DFT results

Ni3Pt6WMo2 in Cmmm, #65; r²SCAN; density 16.93 g/cm³; average nearest-neighbor distance 2.671 Å; a 3.851 Å; lattice constant b 11.55 Å; c-axis lattice parameter 7.597 Å; mean separation ⟨d⟩ between nickel and its 12 closest neighbors 2.679 Å
Y4SeO2 in R-3m; r²SCAN; density 5.646 g/cm³; average nearest-neighbor distance 2.496 Å; a 3.640 Å; c-axis lattice parameter 35.88 Å; average O-site bond length (6 nearest neighbors) 2.464 Å
non-crystalline HfSiO4, Bi_Hf, mean over sites, Fermi level at the valence band's top, against rhombohedral Bi and hcp Hf; r²SCAN (remark: the same calculation in HSE06 failed its lab check; a learned potential made the glass); formation energy of the defect with charge +1 7.79 eV; formation energy of the defect with charge 0 8.43 eV; formation energy of the defect with charge -1 8.94 eV; formation energy of the defect with charge -2 13.28 eV
Cu3Ag3P2S8 in P1, #1; r²SCAN+SOC; intrinsic thermopower along the most conductive direction at 900 K -484 μV/K; undoped Seebeck coefficient along the second-best conducting direction at 900 K -553 μV/K; Seebeck coefficient α without doping (third most conductive axis, T = 900 K) -488 μV/K
bismuth oxyselenide in I4/mmm, #139; r²SCAN; enthalpy of formation -1.07 eV atom⁻¹; vs lab value: formation enthalpy -438 kJ/mol (at 298 K, from decomposition pressures)
AmCaBaSbO6 in C2/c, #15; r²SCAN; theoretical smallest direct gap 0.50 eV; theoretical band gap in the presence of spin-orbit coupling 0.32 eV
AlBP2 in P-4m2, #115, -0.5% uniaxial strain along [110]; mTASK; theoretical band gap 1.43 eV
V2NbGe6 in C222, #21; r²SCAN; V/N 15.1 Å^3/atom
CuMgF6 in R-3; r²SCAN; K_0 41 GPa
L12 Ni3Pt in Pm-3m; r²SCAN; absorptive part of the interband relative permittivity at 3 eV 11; absorptive part of the interband relative permittivity at 5 eV 5.5
AgAlBr3Cl in P1; r²SCAN+rVV10; ΔE_hull 12 meV/atom; cohesive energy 3.21 eV atom⁻¹; density 3.80 g/cm³
BiCa3ClBr2 in P4/mmm, #123; SevenNet-0+D3(BJ) (machine-learned potential); elastic constant C44 6.50 GPa; isotropic Poisson ratio (VRH) 0.330; longitudinal acoustic velocity (polycrystalline average) 3.709 km s⁻¹; polycrystalline transverse sound velocity 1.868 km s⁻¹; θ_D from elastic constants 196.4 K
Li4Ca(BO3)2 in Pnnm, at 300 K; r²SCAN; cubic anharmonicity of the forces at classical thermal amplitudes as a percentage of the harmonic term 15; four-phonon percentage of the total scattering rate of heat-carrying phonons 15; Wigner coherence term as a percentage of total κ_L 13
Hf2BBi in P63/mmc, interstitial B; r²SCAN; binding energy for single-B insertion -1.42 eV; relaxation volume Ω_rel of an interstitial boron atom 8.5 Å3; B-induced change in net cell magnetic moment (one atom added) 0.00 μ_B
IrRhFeV in I-4m2, #119; r²SCAN; magnitude of the spin contribution to the vanadium magnetic moment in the presence of SOC 0.98 μ_B; magnitude of the spin contribution to the iron magnetic moment in the presence of SOC 3.11 μ_B
ScK2H5 in P4/mmm, #123; SevenNet-0 (machine-learned potential); lowest optical phonon frequency at Γ (imaginary shown as negative) -145.5 cm^-1
PbPtLu in F-43m, #216; r²SCAN; enthalpy of formation -0.93 eV atom⁻¹
CdHg2MgS4 in I-42m, #121; r²SCAN+rVV10; modulus of elasticity in shear 15 GPa; elastic modulus 42 GPa
Ga3ZnTi2 in R-3m, #166, on the lattice of Zr2ZnGa3; r²SCAN; average nearest-neighbor distance 2.750 Å; average Ti-site bond length (16 nearest neighbors) 3.098 Å
Mo4WNb3 in P4/mmm, #123, neutral Va_Mo (14-fold site), 32-atom cell; optB88-vdW; DOS within ~0.4 eV of E_F 0.714 states/eV per atom
PtScMg(001) in Pnma, #62, 12.4 Å film; r²SCAN; average nearest-neighbor distance 2.665 Å; geometric slab thickness excluding atomic radii 10.80 Å; separation of the closest pair of atoms 2.595 Å
Al10Fe2Hf in Cmcm, #63; r²SCAN; L* 80; a* coordinate in CIELAB color space 0.00; CIELAB b* (+ yellow, − blue) 0.00; chroma C* 0.00
Ni3CoV4Si4 in Pmm2, #25, at 8 GPa; r²SCAN; DOS within ~0.4 eV of E_F 0.542 states/eV per atom
PaCuCsSe3 in Cmcm, #63; r²SCAN+rVV10; largest local spin moment inside an integration sphere 0.97 μ_B